Crystal & Space group & System & Functional & Calculated Eg^dir [eV] & experiment \\
\hline
Cs5AuAs2 & R-3m & (11-20) surface, 12.3 Å film & HSE12 & 0.722 & - \\
Hf2Zr2S5Se3 & Pm & - & rev-vdW-DF2 & 0.447 & - \\
orthorhombic calcium metagermanate perovskite & - & - & evGW0@PBEsol & 4.437 & - \\
BePbS2 & C2/m & - & HSE06 & 1.661 & - \\
Cd3Hg2Zn3S8 & P3m1, No. 156 & - & RS-DDH & 1.697 & - \\
BaCu2TiO3Se & P1, No. 1 & - & HSE06 & 3.245 & - \\
Ga6PAs5 & C222 & - & HSE06 & 1.588 & - \\
Li2MgGeTe4 & I-4 & +2% biaxial strain in the (001) plane & optB86b-vdW & 1.356 & - \\
Al2In2PAsSb2 & Fmm2, No. 42 & uniaxially strained by -1% along [100] & r²SCAN & 0.551 & - \\
RaInO6I & P312, No. 149 & in the unit cell of RaAlO6I & HSEsol & 4.576 & - \\
YGaI2Cl2 & P-1, No. 2 & biaxially strained by +1% in the (001) plane & TM & 1.812 & - \\
hafnium trisulfide & P21/m, No. 11 & uniaxially strained by -1.5% along [010] & HSE06+D3(BJ) & 1.910 & HfS3 (monoclinic ZrSe3-type, P21/m): smallest direct gap = 2.3 eV (nanostructure, UV-vis-NIR absorption) \\